formula & symmetry & system & theory & result & observed \\
\hline
GdHBrCl & P$\bar{3}$m1, no. 164 & - & r²SCAN+rVV10 & DOS effective mass m$_{d}$* of the conduction band 39 m_e; effective density of states at the conduction band edge at 300 K 6.2e+21 cm⁻³; energy of the next same-spin conduction band above the lowest conduction band 0.00 eV; hole effective mass m$_{p}$* 2.0 m_e; effective hole mass for density of states calculations 2.3 m_e; N$_{V}$ (300 K) 9e+19 cm⁻³ & - \\
bismuth tellurobromide & P6$_{3}$mc, no. 186 & - & r²SCAN+rVV10 & E_above_hull 0.0 meV atom⁻¹; cohesive energy per atom 2.73 eV atom⁻¹; theoretical density 6.56 g/cc; SOC-corrected formation energy -0.473 eV atom⁻¹ & BiTeBr (P3m1): density 6.65 g/cm³, formation enthalpy -127.2 kJ/mol (298 K, from decomposition vapour pressure data) \\
Mn3FeSn2(PO4)6 & P1 & - & hybrid DFT (HSE06) & highest Mn on-site moment magnitude within atom-centered spheres 4.12 μ_B; highest Fe on-site moment magnitude within atom-centered spheres 4.00 μ_B & - \\
Sn4SeS3 & Pm & - & r²SCAN+rVV10 & V/N 25 Å³/atom & - \\
Hf2Ni2P3 & C2/m & - & DFT (r2SCAN) & absorption cross section per unit volume of a small sphere in water from 400 to 700 nm 15 μm²/μm³; absorption cross section per unit volume of a small sphere in water from 700 to 1350 nm 5.5 μm²/μm³ & - \\
Sr$_{3}$Ga$_{8}$Al$_{3}$ & Immm, no. 71 & - & DFT (r2SCAN) & 4s orbital population per Ga atom (occupied states) 1.2; Ga 4s-band center vs. E$_{F}$ (occupied states) -6.41 eV; 4p orbital population per Ga atom (occupied states) 2.3; Ga 4p-band center vs. E$_{F}$ (occupied states) -3.16 eV; 3p orbital population per Al atom (occupied states) 2.1; Al 3p-band center vs. E$_{F}$ (occupied states) -3.46 eV & - \\
Ba$_{2}$Ti$_{3}$Sb$_{4}$ & Ibam, no. 72 & double counting: fixed, bands: r2scan, kelvin: 600 & r²SCAN+DMFT at 600 K with a fixed double counting, paramagnetic & paramagnetic DMFT band gap 0.0 eV; DMFT long-time local moment along one axis in the paramagnetic state, maximum over sites 0.70 μ_B; max. local √⟨m_z²⟩ (DMFT) 1.65 μ_B & - \\
Y$_{2}$ScTiO$_{6}$ & R$\bar{3}$, no. 148 & - & LDA+U & largest atomic spin magnetic moment 0.760 μ_B & - \\
KCdPuTe$_{3}$ & Cmcm, no. 63 & - & r²SCAN+rVV10 & E_above_hull 4 meV atom⁻¹; cohesive energy per atom 3.38 eV atom⁻¹; theoretical density 6.21 g/cc; SOC-corrected formation energy -1.117 eV atom⁻¹ & - \\
Mg$_{3}$FeAl$_{12}$Si$_{4}$O$_{24}$(BO$_{3}$)$_{4}$ & Pm, no. 6 & - & r²SCAN+U & magnetic moment 0.0 μB per atom & - \\
half-Heusler HfRhAs & - & - & DFT (r2SCAN) & ΔE$_{f}$ -1.1 eV atom⁻¹ & - \\
CaGeSe$_{2}$ & Pm, no. 6 & - & r²SCAN+rVV10 shifted to the HSE06 gap & n (λ = 589 nm, E at 25° to a) 3.66; refractive index n for 589 nm light polarised at 26° to the c axis 3.70; refractive index at 589 nm for light polarized along b 4.07 & - \\